First-principles data

Mg₂HfTiP₄ (P-1, no. 2) / PBEsol+DMFT / electronic heat capacity coefficient γ: 4.104 mJ/(mol K²)
La₂Ga₂Al (P4/mbm, no. 127) / r2SCAN meta-GGA / energy above hull: 76 meV/atom / cohesive energy: 4.04 eV/atom / states at Fermi level: 0.77 per eV per atom / unenhanced Sommerfeld coefficient: 9.10 mJ/(mol K²) / density: 5.86 g/cm³
Ba2Au3Al (Pmm2) / r2SCAN meta-GGA / energy above hull: 43 meV/atom / cohesive energy: 3.70 eV/atom / states at Fermi level: 0.58 per eV per atom / unenhanced Sommerfeld coefficient: 8.22 mJ/(mol K²) / density: 8.68 g/cm³ / formation energy with spin-orbit coupling: -0.716 eV/atom
Ca2P2O7·2H2O (P-1) / r2SCAN meta-GGA / isochoric heat capacity (50 K): 34 J/(mol K) / isochoric heat capacity (100 K): 104 J/(mol K) / isochoric heat capacity (200 K): 192 J/(mol K) / isochoric heat capacity (298 K): 246 J/(mol K) / isochoric heat capacity (600 K): 330 J/(mol K) / isochoric heat capacity (1000 K): 371 J/(mol K)
CoCu₆ (R-3, no. 148) / PBEsol+DMFT / electronic heat capacity coefficient γ: 34.391 mJ/(mol K²)
Sr₂Rh₄CuSb₃ (P-4m2, no. 115) / r2SCAN meta-GGA / energy above hull: 0.0 meV/atom / cohesive energy: 4.36 eV/atom / states at Fermi level: 0.62 per eV per atom / unenhanced Sommerfeld coefficient: 14.5 mJ/(mol K²) / density: 8.07 g/cm³ / formation energy with spin-orbit coupling: -0.667 eV/atom
LaY₂Sb₃ (Immm, no. 71) / r2SCAN+rVV10 / energy above hull: 16 meV/atom / cohesive energy: 4.98 eV/atom / states at Fermi level: 0.10 per eV per atom / unenhanced Sommerfeld coefficient: 1.50 mJ/(mol K²) / density: 6.03 g/cm³ / formation energy with spin-orbit coupling: -1.431 eV/atom
SrPd2As2 (Fmmm) / PBEsol+DMFT / electronic heat capacity coefficient γ: 4.650 mJ/(mol K²) [observed: SrPd2As2 (I4/mmm): Sommerfeld coefficient 6.45 mJ/(mol K²) (at low temperatures, from the normal-state heat capacity, on a single crystal)]
Mg3HgS4 (P-43m) / r2SCAN meta-GGA / isochoric heat capacity (50 K): 47.2 J/(mol K) / isochoric heat capacity (100 K): 96.8 J/(mol K) / isochoric heat capacity (200 K): 156.8 J/(mol K) / isochoric heat capacity (298 K): 177.6 J/(mol K) / isochoric heat capacity (600 K): 193.6 J/(mol K) / isochoric heat capacity (1000 K): 197.6 J/(mol K)
TaNbSn4 (I422), +1.5% biaxial strain in the (110) plane / PBEsol+DMFT / electronic heat capacity coefficient γ: 9.762 mJ/(mol K²)
MnPd₁₂Cu₆ (R-3, no. 148) / r2SCAN meta-GGA / energy above hull: 27 meV/atom / cohesive energy: 4.12 eV/atom / states at Fermi level: 0.82 per eV per atom / unenhanced Sommerfeld coefficient: 36.9 mJ/(mol K²) / density: 10.75 g/cm³
Tb₂MgGe₂ (P4/mbm, no. 127) / r2SCAN meta-GGA / energy above hull: 0.0 meV/atom / states at Fermi level: 0.26 per eV per atom / unenhanced Sommerfeld coefficient: 3.05 mJ/(mol K²) / density: 7.21 g/cm³